Simulation summary

Mn2O7Sb2 (P3121, no. 152) by r2SCAN+U => cell volume per atom 11.9 Å3/atom [expt.: volume 11.80 Å³/atom (diffraction)]
OPb3Zr5 (P63/mcm, no. 193) by r²SCAN => ωp 2.74 eV, Fermi velocity vF (rms) 3.01 ×10⁵ m/s, resistivity–mean free path product (ρλ) 23.2 ×10⁻¹⁶ Ω m², plasma frequency along the direction where it is lowest 1.87 eV, plasma frequency along the direction where it is highest 3.94 eV, ρ0λ along the best axis 13.4 ×10⁻¹⁶ Ω m²
Th6RuTe2 (P-62m) by r2SCAN+rVV10 => volume-normalized absorption cross section of a small nanosphere in water (400–700 nm) 17 μm²/μm³, volume-normalized absorption cross section of a small nanosphere in water (700–1350 nm) 3.2 μm²/μm³
CuIrMg4Sn2 (P-6m2, no. 187) by GGA-PBEsol => lowest zone-center optical phonon frequency (negative if imaginary) 61.72 cm⁻¹
Bi3O4Cl (C2/c), electrons by r2SCAN + SOC => thermopower S with 1e+18 carriers/cm³ at 600 K -556 μV/K, thermopower S with 1e+19 carriers/cm³ at 600 K -360 μV/K, thermopower S with 1e+20 carriers/cm³ at 600 K -180 μV/K, thermopower S with 1e+21 carriers/cm³ at 600 K -60 μV/K
Co4HfTa (F-43m, no. 216) by r²SCAN => electronic DOS at the Fermi energy 0.80 per eV per atom
AlCl6Rb2Tl (P21/c, no. 14) by r2SCAN+rVV10 => Vzz(Al) 0.198 ×10²¹ V/m², EFG asymmetry (Al) 0.77, Al quadrupolar coupling constant CQ (absolute value) 0.701 MHz, highest nuclear quadrupole resonance frequency of aluminum 0.193 MHz
Ba2SrSi6O12N2 (P-3) by r²SCAN => average Bader volume per Ba atom 24.4 Å³, average Bader volume per Sr atom 18.3 Å³, average Bader volume per Si atom 2.9 Å³, average Bader volume per O atom 16.4 Å³, average Bader volume per N atom 15.1 Å³
C20H12Cl4N2O2 (P-1, no. 2) by r2SCAN+rVV10 => electron effective mass at 2° from [10−1] 1.1 mₑ, electron effective mass at 5° from [1−11] 5.0 mₑ, electron effective mass at 16° from [110] 8.9 mₑ
Bi6Ca4O13 (Amm2, no. 38) by r²SCAN => cell volume per atom 16.3 Å3/atom
KSc(SeO4)2 (C2/m) by r²SCAN => Sc quadrupolar coupling constant CQ (absolute value) 6.93 MHz, highest nuclear quadrupole resonance frequency of scandium 1.42 MHz, Vzz(Se) -6.13 ×10²¹ V/m², EFG asymmetry (Se) 0.25
wurtzite GaP, phosphorus vacancy (VP), in the growth that favours it most by r2SCAN with HSE06 band edges (remark: further charges may be stable) => defect formation energy ΔHD,q (q = -3, EF = EV) 7.02 eV
CuNi2Y6 (Immm, no. 71) by r²SCAN => CIE 1976 lightness 79, CIELAB a* 0.00, b* coordinate in CIELAB colour space 3, CIELAB chroma C* 3
MoW2 (Fmmm, no. 69) by r²SCAN => imaginary part of the interband dielectric function at 3 eV 24, imaginary part of the interband dielectric function at 5 eV 24
alpha-quartz GeO2 (P3121), P on Ge's site next to Si on Ge's site by HSE (remark: P_Ge–Si_Ge(-1) has rearranged away from the named sites; the host may rearrange around P_Ge–Si_Ge(-1); shallow levels aren't counted) => lowest stable charge state q_min -1 e
WFePt2 (P4/mmm) by WC => density of states within about 0.2 eV of the Fermi energy 0.591 states/eV per atom, average Fermi velocity 4.531 10⁵ m/s, DOS spin polarization near EF -34.17 %, maximum atom-resolved spin moment 2.979 μB
CaIn2Se2 (R-3m, no. 166) by r2SCAN+rVV10 => crystal density 5.21 g/cm³, decomposition energy (negative if stable) 72 meV per atom, cohesive energy (E_coh) 3.71 eV atom⁻¹
ZrIr3 on In2AsP(110) by r²SCAN => areal energy density of the interface 0.60 J m-2
Pt4In (Imma) by GGA-PBEsol => lowest zone-center optical phonon frequency (negative if imaginary) 26.66 cm⁻¹
CrF7Rb3 (P4/mbm, no. 127) by r2SCAN+U (remark: has imaginary modes) => most negative vibrational frequency of the lattice -21 cm⁻¹, ω_max 688 cm⁻¹, maximum ωLO(Γ) 680 cm⁻¹
AuCu2In4, thin (100)-oriented layer, about 11 Å thick (on the ordered crystal's own axes), with Sn for the outermost In by vdW-DF2 => E_vac − EF 4.64 eV
CeS6Sb2Tl3 (C2/m, no. 12) by r2SCAN+rVV10 => ωp 0.27 eV, Fermi velocity vF (rms) 1.84 ×10⁵ m/s, plasma frequency along the direction where it is lowest 0.21 eV, plasma frequency along the direction where it is highest 0.35 eV, spin polarization P of the electric current -43 %
amorphous Sb60Te40 by r2SCAN with HSE06's shift (remark: a learned potential made the glass) => refractive index at a wavelength of 1550 nm 5.549
YB2(10-10) deposited on Cu(111), lattice match 3 by r2SCAN+rVV10 => shortest interfacial contact distance 1.91 angstrom, Φ(YB2) − Φ(Cu) 0.0796 eV